r2SCAN+rVV10 with HSE06 band edges predicts that the S_i defect in rhombohedral ordered BaSe0.5S0.5 in R-3m (remark: further charges may be stable) has a transition level above valence band (+2/0) of 0.34 eV, a transition level below conduction band (+2/0) of 2.56 eV, a transition level above valence band (0/-2) of 2.54 eV and a transition level below conduction band (0/-2) of 0.37 eV.

r2SCAN+rVV10 gives the hexagonal MoS2(0001)/monoclinic Nb2O5(100) interface a work of separation of 0.39 J/m², a shortest distance across of 2.98 Å and an interface dipole of -0.30 eV.

PET-OMat-S (machine-learned potential) predicts that orthorhombic BaSr3SbBr5 in Imm2 ((010) biaxial strain, ε∥ = -2.4%, ε⊥ = 0) has an energy relative to the unstrained cell of 7.960 meV/atom and a mean in-plane stress, positive in tension of -1.456 GPa.

r2SCAN predicts that hexagonal Hf5ZnBi3 in P6_3/mcm has a wavelength (dip in reflectance) of 440 nm and a reflectance (dip in reflectance) of 43 %.

LDA predicts that a (0001) slab of InSn3 (around 11 angstroms thick, outermost indium swapped out for lead) (remark: doubtful) has a density of states within about 0.2 eV of the Fermi level of 0.622 states/eV per atom.

r2SCAN predicts that migration of the fluorine interstitial in hexagonal La2O3 (singly negative) has a migration barrier (within the (0 0 1) plane) of 1.23 eV and a upper bound on the migration barrier (in all three dimensions) of 1.71 eV.

HSE06 gives tetragonal Ca2Sc2Pb2O in I4/mmm a free path beyond which half of the heat is carried at 300 K by the Boltzmann equation in HSE06 of 35.7 nm and a share of the heat-carrying phonons' scattering that is by four-phonon collisions at 300 K by the Boltzmann equation in HSE06 of 12.2 %.

r2SCAN gives rhombohedral GaSn2 in R-3m a nearest neighbours (Ga–Sn) of 2.80 Å.

r2SCAN predicts that tetragonal Pd5InS in P4/mmm has an energy of formation of -0.42 eV/atom.

r2SCAN predicts that cubic Cs2MnFe(CN)6 in Fm-3m has a Curie temperature of 4.0 K, a mean field temperature of 5.0 K, a Curie Weiss temperature of 5.0 K, a magnon bandwidth of 0.69 meV, a spin wave stiffness of 4.7 meV Å² and an exchange stiffness of 0.03 pJ/m.

HSE06 predicts that the Mg_i defect in rhombohedral Mg3WO6 in R-3 (remark: further charges may be stable) has a transition level above valence band (+2/+1) of 3.68 eV, a transition level below conduction band (+2/+1) of 1.13 eV, a transition level above valence band (+1/0) of 4.10 eV and a transition level below conduction band (+1/0) of 0.71 eV.

r2SCAN predicts that Na2YWO4(PO4) in Ibca has a hole mass (along b) of 9.6 m_e, a hole mass (along a) of 14 m_e and a hole mass (along c) of 24 m_e.

HSE03 gives Ge2H6O2S in Cmcm a mean electron mass of 0.78 m_e.

PBEsol predicts that orthorhombic Cs2PdO2 in Cmc2_1 has a lowest optical phonon at the zone centre (negative if imaginary) of 17.79 cm⁻¹.

r2SCAN+D4 gives NaFeO2 in Pna21 (remark: in its own antiferromagnetic order) a net moment of 0.00 μB/atom. Experimentally, NaFeO2 (R-3m) has a saturation moment per atom of 1.25 μB (in a saturating field, pulsed-field magnetization to 25 T).

Boltzmann equation in the hybrid HSE06 gives orthorhombic InS in Pnnm (temperature: 300) a mean lattice thermal conductivity at 300 K by the Boltzmann equation in HSE06 of 6.60 W/(m K), a lattice thermal conductivity in its worst direction at 300 K by the Boltzmann equation in HSE06 of 2.83 W/(m K), a ratio of the best direction's lattice thermal conductivity to the worst's at 300 K by the Boltzmann equation in HSE06 of 3.44, a mean width of the phonons, as a share of their frequency, at 300 K by the Boltzmann equation in HSE06 of 1.60 % and a share of the lattice thermal conductivity that is tunnelling between modes at 300 K by the Boltzmann equation in HSE06 of 1.03 %.

PET-OMAD-S (machine-learned potential) gives HfZrCS in P-6m2 a shear modulus (Hill average) of 111.7 GPa, a Young's modulus (Hill average) of 273.5 GPa, an elastic constant C11 of 283.6 GPa, an elastic constant C12 of 93.25 GPa, an elastic constant C13 of 105.4 GPa and an elastic constant C33 of 315.6 GPa.

r2SCAN+rVV10 gives rhombohedral Tl2SrSe2 in R-3m (temperature: 300) a lattice thermal conductivity in its best direction at 300 K by the Boltzmann equation in r2SCAN of 1.39 W/(m K), a mean lattice thermal conductivity with one isotope of each element at 300 K by the Boltzmann equation in r2SCAN of 1.26 W/(m K), a share of the heat-carrying phonons' scattering that is by four-phonon collisions at 300 K by the Boltzmann equation in r2SCAN of 10.0 %, a free path beyond which half of the heat is carried at 300 K by the Boltzmann equation in r2SCAN of 10.0 nm, a lattice thermal conductivity along a at 300 K by the Boltzmann equation in r2SCAN of 1.39 W/(m K) and a lattice thermal conductivity along b at 300 K by the Boltzmann equation in r2SCAN of 1.39 W/(m K).

r2SCAN+SOC predicts that holes in monoclinic ordered ZrSe0.5S1.5 in C2/m (remark: The undoped crystal's own electrons and holes change the coefficient by 10 μV/K or more up to 10¹⁹ per cm³ at 900 K, and the second set's often at heavier doping and lower temperature too. Those values hang on the gap, and on giving electrons and holes the same relaxation time. r2SCAN usually makes a gap too narrow. HSE06 gives these bands a gap of 1.26 eV) has a highest power factor over relaxation time (300 K) of 13 ×10¹⁰ W/(m K² s), a highest power factor over relaxation time (600 K) of 26 ×10¹⁰ W/(m K² s) and a highest power factor over relaxation time (900 K) of 37 ×10¹⁰ W/(m K² s).

r2SCAN gives cubic Co5PtS8 in F-43m (T/K = 600) a cubic forces at classical thermal displacements percent of harmonic of 24, a four phonon percent of heat carrying phonons scattering of 8 and a tunnelling percent of conductivity of 6.

r2SCAN gives Zn(NO3)2 in R-3 a distance to the next valence band of 0.00 eV.

r2SCAN gives orthorhombic LuRuH4 in Ama2 a permittivity at 633 nm (ε1) of 10 and a permittivity at 633 nm (ε2) of 4.1.

r2SCAN gives Ca3TiTa3N8 in R-3m a nearest neighbours (Ti–N) of 2.10 Å, a nearest neighbours (Ta–N) of 2.11 Å and a nearest neighbours (Ca–N) of 2.40 Å.

r2SCAN predicts that monoclinic RhHfF7 in P2_1/c has an energy of formation of -3.02 eV/atom.

PBEsol+DMFT predicts that tetragonal V2Al in I4/mcm has a largest lasting moment of a d shell in the paramagnet of 0.413 μB, a largest instantaneous moment of a d shell of 1.982 μB and a mass enhancement of the quasiparticles of 1.488.

r2SCAN gives Sc3P in Pnma a volume of 20.6 Å³/atom.

PBEsol gives orthorhombic Rb2CdPb in Cmcm a volume of 41.4 Å³/atom.

HSE06 gives alpha-Zn2SiO4 an energy of formation of -2.18 eV/atom. In experiments on it, the formation enthalpy is -1643.1 kJ/mol, or -2.4328 eV/atom (298 K).

r2SCAN gives orthorhombic Cr5FeRh6 in Immm a mean Bader charge (Cr) of 0.82 e, a mean Bader charge (Fe) of 0.52 e and a mean Bader charge (Rh) of -0.77 e.

r2SCAN gives Sr2Pt4In3Sb in P-4m2 a states at Fermi level with spin-orbit coupling of 0.35 per eV per atom.

r2SCAN+rVV10 gives rhombohedral K2HgCdBr6 in R3 an electron density of states mass of 0.37 m_e, an effective density of conduction states at 300 K of 5.7e+18 per cm³, a distance to the next conduction band of 3.88 eV, a hole mass of 0.96 m_e, a hole density of states mass of 4.7 m_e and an effective density of valence states at 300 K of 2.6e+20 per cm³.

MS1 gives Rh3CuNi4 in P4/mmm a density of states within about 0.2 eV of the Fermi level of 0.957 states/eV per atom, a spin polarisation near the Fermi level of -31.48 % and a largest spin moment on one atom of 0.974 μB.